First-principles data

Crystal  Symmetry  Theory  Remark  Formation energy [eV per atom]  measured
Ba1 Ga1 H1 Sn1  #156  AM05  doubtful: it includes the strain energy of another functional's geometry  -0.6  -
As1 Mo1 P1  #36  r²SCAN+rVV10  -  -0.5  -
InGaF6  R-3  r²SCAN  -  -2.9  -
Ba1 Cl4 Li1 Tl1  #11  r²SCAN+rVV10  -  -2.2  -
Co5 Ni4 Ti1  #123  PET-OMat-S (machine-learned potential)  -  0.0  -
As3 Ga5 In1 P3  #25  GGA-PBEsol  -  -0.3  -
Mo1 O6 Si1 V2  #1  r²SCAN+U  -  -2.4  -
Ba1 Ga1 H5  #4  GGA-PBEsol  -  -0.3  -
Pd6 Tl1 V1  #225  r²SCAN  -  -0.2  -
Cd2 In1 K1 Se2 Te2  #42  LDA  doubtful: it includes the strain energy of another functional's geometry  -0.5  -
β-Cr$_{2}$N  #162  GGA-PBEsol  -  -0.5  formation enthalpy = -114 kJ/mol (298 K)
Bi1 Mg3  #139  r²SCAN  -  -0.1  -
TlAgTe2  I-4m2  optB86b-vdW  -  0.0  formation enthalpy = -0.1853 eV/atom (298 K, EMF)
Cu3 O8 Pb2 Sr2 Y1  #53  r²SCAN  -  -1.9  -
TbAlGe2O7  P21/c  r²SCAN+rVV10  -  -2.7  -
Ag2 Cu1  #129  HSE06  -  0.0  -
Ga1 K1 Se4 Sn1  #23  rVV10  -  -0.7  -
As1 Cd1 Li1  #186  MS-B86bl  -  -0.4  -
SnZnO2  I41/amd  r²SCAN  -  -1.1  -
Ge1 In2 Te4  #2  r²SCAN+rVV10  -  -0.3  -
Ca1 La1 Mg1 O6 W1  #8  LDA  doubtful: it includes the strain energy of another functional's geometry  -3.0  -
Ca3 Te4 Y1  #12  r²SCAN  -  -1.8  -
Ge4 N3 Sc10  #139  r²SCAN  -  -1.3  -
Br1 O1 Rb3  #221  r²SCAN+rVV10  -  -1.5  -